Simulation summary

formula & symmetry & case & method & remark & ω_max(Γ) [cm^-1] & expt. \\
\hline
barium zirconium titanium sulfide Ba2ZrTiS6 & R-3m & - & r²SCAN & has imaginary modes; without LO-TO splitting & 455 & - \\
HfCu3 intermetallic & Pm-3m & on the lattice of VCu3 & SevenNet-0 (machine-learned potential) & without LO-TO splitting & 272 & - \\
copper tin antimonide CuSnSb2 & Cmmm & - & GGA-PBEsol & without LO-TO splitting & 204 & - \\
Ca5P3H & P63/mcm & - & r²SCAN & without LO-TO splitting & 704 & - \\
Ta3Tl & P4/mmm & at 4.5 GPa & HISS & without LO-TO splitting & 198 & - \\
KPrPdO3 & C2/m & - & r²SCAN & without LO-TO splitting & 631 & - \\
Rb3OBr & Pm-3m & - & r2SCAN+rVV10 & has imaginary modes; without LO-TO splitting & 204 & - \\
Ga2CuLiSe2S2 & C2 & +1.2% biaxial strain in the (010) plane & r²SCAN & without LO-TO splitting & 383 & - \\
La2InCu intermetallic & Fm-3m & - & BEEF-vdW & without LO-TO splitting & 113 & - \\
cesium mercury indium selenide CsHg2InSe4 & I222 & - & GGA-PBEsol & without LO-TO splitting & 240 & - \\
BiCa2SbO6 & R3 & - & r²SCAN & without LO-TO splitting & 660 & - \\
C5H12CdCl3N & Cc & - & r2SCAN+rVV10 & without LO-TO splitting & 3352 & - \\
scandium indium sulfide Sc3InS6 & R3 & - & r²SCAN & without LO-TO splitting & 347 & - \\
K5H4F & R-3m & - & GGA-PBEsol & without LO-TO splitting & 788 & - \\
ZrCuGaAl intermetallic & Pmmm & - & GGA-PBEsol & without LO-TO splitting & 338 & - \\
lanthanum titanium sulfide La2TiS5 & Pnma & - & r²SCAN & without LO-TO splitting & 351 & - \\
Al5AsSb4 & R3m & - & GGA-PBEsol & without LO-TO splitting & 353 & - \\
rhombohedral Al4C3 & - & -2% biaxial strain in the (10-10) plane & GGA-PBEsol & without LO-TO splitting & 907 & unstrained Al4C3 (R-3m): highest zone-centre phonon 864.4 cm⁻¹ (powder, Raman) \\
barium molybdenum fluoride BaMoF6 & R-3 & - & r2SCAN+U & has imaginary modes; without LO-TO splitting & 601 & - \\
VRuPtPd intermetallic & Pmmm & on the lattice of TaRuPtPd & PET-MAD-S 1.6 (machine-learned potential) & without LO-TO splitting & 197 & - \\
Zn3MgGe4As8 & P1 & - & PET-OMat-S (machine-learned potential) & without LO-TO splitting & 302 & - \\
SnSiGe2 & P3m1 & - & PET-OMat-S (machine-learned potential) & without LO-TO splitting & 371 & - \\
Mg3BN3 & P4/mmm & at 5 GPa & PET-OMAD-S (machine-learned potential) & without LO-TO splitting & 1767 & - \\
GaBrI2 & Cm & - & DFT-LDA & without LO-TO splitting & 292 & - \\
GaNb2C MAX phase & P63/mmc & - & PET-MAD-S 1.6 (machine-learned potential) & without LO-TO splitting & 602 & - \\
silver gallium aluminum selenide AgGa4AlSe8 & P-42m & - & DFT-LDA & without LO-TO splitting & 364 & - \\
yttrium ruthenium silicide YRuSi & Pnma & - & r²SCAN & without LO-TO splitting & 354 & - \\
ZnCd4S2Se3 & R3m & - & HSE & without LO-TO splitting & 296 & - \\
Mo2RhCo intermetallic & Pmmm & +3.6% uniaxial strain along [001] & GGA-PBEsol & without LO-TO splitting & 206 & - \\
Ag2MgSiTe4 & I-4 & - & r²SCAN & without LO-TO splitting & 338 & - \\
sodium tantalum nitride NaTaN2 & R-3m & - & HSE & without LO-TO splitting & 689 & - \\
Ba3Sn2O7 & Cmmm & - & r2SCAN+rVV10 & without LO-TO splitting & 704 & - \\